DFT (r2SCAN) run on ScRh on a SiGe(110) substrate finished: γ_int = 0.35 J m-2
hybrid DFT (HSE06) run on Cs2AgTaS4 (space group Fddd) finished: calculated smallest direct gap = 3.64 eV
r2SCAN+rVV10 run on C14H8O3 (space group P21212) finished: a-axis hole effective mass = 4.2 mₑ, hole effective mass along the b axis = 18 mₑ
DFT (r2SCAN) run on Pr3AsS5Cl2 (space group Cc) (remark: 4f levels left out) finished: linear pressure coefficient of Eg = -1.1 meV/GPa, calculated dE_g/d ln V = 0.06 eV, calculated change in the smallest direct energy gap per unit volumetric strain = -0.09 eV, bulk modulus under hydrostatic loading = 56.5 GPa
r2SCAN+rVV10 run on monolayer MoSi2N4 stacked on monolayer PtS2 finished: binding energy between the layers = 17.6 meV Å⁻², d_int = 3.32 angstrom, interface dipole (ID) = -0.136 eV
r2SCAN+rVV10 run on Cs3NpPu3Te8 (space group R-3m) finished: calculated smallest direct gap = 0.41 eV, calculated Eg (with SOC) = 0.00 eV
MACE-MPA-0 (machine-learned potential) run on LiCd2AlO4 (space group I-42m) finished: GH = 31.55 GPa, Hill-averaged Young's modulus = 83.79 GPa, stiffness matrix element C11 = 101.2 GPa, stiffness matrix element C12 = 58.59 GPa, stiffness matrix element C13 = 75.32 GPa, stiffness matrix element C33 = 124.5 GPa
hybrid DFT (HSE06) run on AgPd3O6 (space group Cmmm) finished: calculated band gap = 0.00 eV
DFT (r2SCAN) run on CsNaGa2H8 (space group R-3) finished: shortest Ga–H distance = 1.58 angstrom, shortest Na–H distance = 2.32 angstrom, shortest Cs–H distance = 3.13 angstrom
WC run on rock-salt zinc monoxide (space group Fm-3m) finished: mean atomic volume = 9.7 Å3/atom [experiment: ZnO (P63mc): volume 11.90 Å³/atom (298 K, diffraction)]
r2SCAN+rVV10 run on amorphous As30Se70 (remark: a learned potential made the glass; its conductivities tend to be high) finished: Cahill-Pohl minimum thermal conductivity at room temperature = 0.25 W m⁻¹ K⁻¹, Cahill-Pohl minimum thermal conductivity at high temperature = 0.25 W m⁻¹ K⁻¹, longitudinal sound velocity = 2.11 km s⁻¹, transverse sound velocity = 1.12 km s⁻¹
DFT (r2SCAN) run on In3Ga2P2Sb3 (space group C2), -0.8% biaxial strain in the (010) plane finished: lowest zone-centre optic mode frequency (negative when imaginary) = 61.29 cm-1
DFT (r2SCAN) run on Sc2ZrRh4Zn (space group R-3m) (remark: metallic, and in good metals electrons carry most of the heat) finished: ratio of bulk modulus to shear modulus = 2.69, longitudinal speed of sound = 5.38 km s⁻¹, transverse speed of sound = 2.68 km s⁻¹, mean sound speed = 3.01 km s⁻¹, Debye temperature TD = 356 K, κph,min = 0.94 W m⁻¹ K⁻¹
hybrid DFT (HSE06) run on K3OsNb2O6(BO3)2 (space group Amm2) finished: calculated smallest direct gap = 2.50 eV
r2SCAN+U run on MgCrVO4 (space group Imma) finished: Cr magnetic moment = 2.44 Bohr magnetons, V magnetic moment = -1.52 Bohr magnetons
r2SCAN+rVV10 run on rhombohedral AgInO2(01-12)/cubic RbCl(100) interface finished: work of separation = 0.48 J m-2, shortest interatomic distance across the interface = 2.71 angstrom, dipole-induced potential shift at the interface = 1.21 eV
hybrid DFT (HSE06) run on rutile TiO2 (space group P42/mnm), Ga on Ti's site next to interstitial H (remark: sensitive to the host's soft mode) finished: pairing energy (Fermi level at the host's own trapped hole's level, positive means attraction) = -0.05 eV, pairing energy (EF = Ev + Eg/2, positive means attraction) = 0.11 eV, pairing energy (Fermi level at the host's own trapped electron's level, positive means attraction) = 0.12 eV, pairing energy (neutral pair from neutral constituents, positive means attraction) = 2.98 eV
r2SCAN+rVV10 run on ZnF2(100) (rutile type) covered by Re(0001) (remark: the interface didn't stay intact; this method failed a lab check: a work of adhesion's change between two substrates) finished: work of separation = 0.89 J m-2, W_adh (upper limit 2 × metal surface energy) = 0.89 J m-2, equilibrium contact angle = 136 degrees
r2SCAN+rVV10 run on Ag2HgBr3Cl (space group Cm) finished: conduction-band effective mass at 17° from [10−1] = 0.26 mₑ, conduction-band effective mass at 24° from [101] = 0.35 mₑ, electron mass parallel to the b-axis = 0.37 mₑ
PET-OMat-S (machine-learned potential) run on Zr3Pt2Si4 (space group C2/m), (010) plane strained biaxially by +0.75% finished: mean atomic volume = 17.0 Å3/atom
hybrid DFT (HSE06) run on NaSrI2Br (space group P21/m) finished: calculated smallest direct gap = 4.80 eV, calculated Eg (with SOC) = 4.49 eV, calculated smallest same-k valence-to-conduction gap with SOC = 4.49 eV
DFT (r2SCAN) run on NbAuSn2 (space group P1) finished: mean atomic volume = 23.1 Å3/atom
DFT (r2SCAN) run on Ba3RhO5 (space group P4/mbm) finished: principal EFG component Vzz at the Rh site = 12.3 ×10²¹ V/m², asymmetry parameter η of the Rh EFG tensor = 0.11
r2SCAN+rVV10 run on Na(110) on Sr-ended SrHfO3(101) (orthorhombic perovskite structure) finished: metal–substrate distance = 2.72 angstrom